Calculated properties

crystal & space group & system & theory & remark & result & expt. \\
\hline
HfMoNb & P3m1 & - & PET-OMAD-S (machine-learned potential) & - & elastic Debye temperature 257.6 K & - \\
MAX-phase Ti2GaN(10-10)/hexagonal InGaO3(0001) interface & - & - & r²SCAN+rVV10 with HSE06 band edges & this method failed a lab check: a barrier's change between two metals on one substrate & electron barrier -0.50 eV; hole barrier 3.80 eV & - \\
glassy In15Ge27Te58 & - & - & r²SCAN with HSE06's shift & a learned potential made the glass & refractive index at 1550 nm 4.283 & - \\
Y2CoB10 & Pbam & (100) slab, B termination above Co & DFT (r2SCAN) & - & work function 4.94 eV & - \\
CdZn4SeTe4 & Cm & neutral Te vacancy (site 3 of 4), 30-atom supercell, referenced to the pure elements & DFT-PBEsol & - & formation energy 3.15 eV & - \\
YNiCu3 & Cmcm & - & DFT (r2SCAN) & - & interband ε2 (3 eV) 10; interband ε2 (5 eV) 7.0 & - \\
CoNiPtSi6 & Imm2 & (110) slab, spin polarization neglected & DFT (r2SCAN) & - & surface energy 1.19 J/m2 & - \\
Sc3CoPd2 & P4/mmm & - & DFT (r2SCAN) & - & states at the Fermi level per eV per atom of its element (Sc 3d) 0.44; states at the Fermi level per eV per atom of its element (Co 3d) 0.18; states at the Fermi level per eV per atom of its element (Pd 4d) 0.13 & - \\
Ba2Si3O8 & P21 & - & r²SCAN shifted to the HSE06 gap & - & refractive index at 589 nm (along b) 1.63; refractive index at 589 nm (nearly perpendicular to the bc plane) 1.63; refractive index at 589 nm (at 4° from c) 1.65 & Ba2Si3O8 (P21/c): refractive index = 1.625 (powder, at 589 nm, middle principal value, immersion) \\
C12H8N6O2S & C2/c & - & r²SCAN+rVV10 shifted to the HSE06 gap & - & refractive index at 589 nm (nearly perpendicular to the bc plane) 1.79; refractive index at 589 nm (along b) 1.87; refractive index at 589 nm (at 5° from c) 2.12 & - \\
tetragonal TiAl3(001) on a tetragonal Ta2Se(001) substrate & - & - & r²SCAN+rVV10 & - & work of separation 1.21 J/m²; shortest distance across 2.47 Å; contact potential 0.65 eV & - \\
Ca5PdPt2 & I4/mcm & - & DFT (r2SCAN) & - & electrons outside the atoms per formula unit 0.03 & - \\
Bi2Cu2ZrO4Se2 & I4/mmm & - & DFT (r2SCAN) & - & elastic constant (C11) 209 GPa; elastic constant (C12) 108 GPa; elastic constant (C13) 66.5 GPa; elastic constant (C33) 154 GPa; elastic constant (C44) 38.3 GPa; elastic constant (C66) 87.0 GPa & - \\
CaRh2In2 & P4/mbm & - & DFT (r2SCAN) & - & field gradient Vzz (Ca) 5.59 ×10²¹ V/m²; field gradient's asymmetry (Ca) 0.00; quadrupole coupling size (Ca) 5.51 MHz; highest NQR line (Ca) 1.18 MHz; field gradient Vzz (Rh) -6.39 ×10²¹ V/m²; field gradient's asymmetry (Rh) 0.00 & - \\
LiTiRhPb & F-43m & - & DFT (r2SCAN) & - & calculated smallest direct gap 1.526 eV & - \\
CaZrAs2 & R-3m & - & DFT (r2SCAN) & - & magnetic moment 0.00 μB/atom & - \\